First-principles data

compound	space group	system	method	remark	result	measured
brannerite-type MnV$_2$O$_6$(10-1)	C2/m	top layer O, then O and VO, from the bulk band edges	r2SCAN+U	-	E$_{vac}$ − E$_{VBM}$ 6.37 eV	-
Cr3Cl5F	Cmmm	-	r2SCAN+U+rVV10	-	magnetization M 0.00 Bohr magnetons per atom	-
cubic BaTiO$_3$	-	-	r²SCAN	-	average volume per atom 12.7 A^3/atom	volume 12.86 Å³/atom (diffraction)
rhombohedral SrMg$_3$	R-3m	-	r²SCAN	-	plasma frequency 4.30 eV; Fermi velocity v$_F$ (rms) 5.76 ×10⁵ m/s; figure of merit ρ$_{0λ}$ 17.0 ×10⁻¹⁶ Ω m²; plasma frequency along the direction where it is lowest 4.15 eV; largest principal plasma frequency 4.58 eV; product of resistivity and electron mean free path along the most favourable axis 14.8 ×10⁻¹⁶ Ω m²	-
rock salt-type HfN (110)–Tl (0001) interface	-	-	r2SCAN+rVV10	-	ideal work of separation (W$_{sep}$) 1.81 J/m²; adhesion energy W$_{ad}$ (capped at twice the metal's surface energy) 0.94 J/m²; equilibrium contact angle 0 deg; metal–substrate distance 2.53 Å	-
Pb$_x$La$_{1-x}$Te (x = 0.5)	Fm-3m	disordered solid solution	r2SCAN+rVV10	The cell didn't keep the structure that is given, since its atoms moved up to 1.4 Å from their sites, so its values are those of a distorted form	average volume per atom 35.1 A^3/atom	-
AgInS$_2$ (101) [I-42d] on a MgGeAs$_2$ (101) [I-42d] substrate, coincidence cell 2	-	-	r2SCAN+rVV10 with HSE06 band edges	this method missed its lab check	band offset VBM(AgInS$_2$) − VBM(MgGeAs$_2$) -0.51 eV; band offset CBM(AgInS$_2$) − CBM(MgGeAs$_2$) -0.57 eV	-
triclinic C$_{14}$H$_{26}$MgO$_{20}$S$_2$	P-1	-	r2SCAN+rVV10	-	average Bader volume per Mg atom 4.5 Å3; average Bader volume per H atom 2.8 Å3; average Bader volume per C atom 9.1 Å3; average Bader volume per O atom 18.0 Å3; average Bader volume per S atom 5.2 Å3	-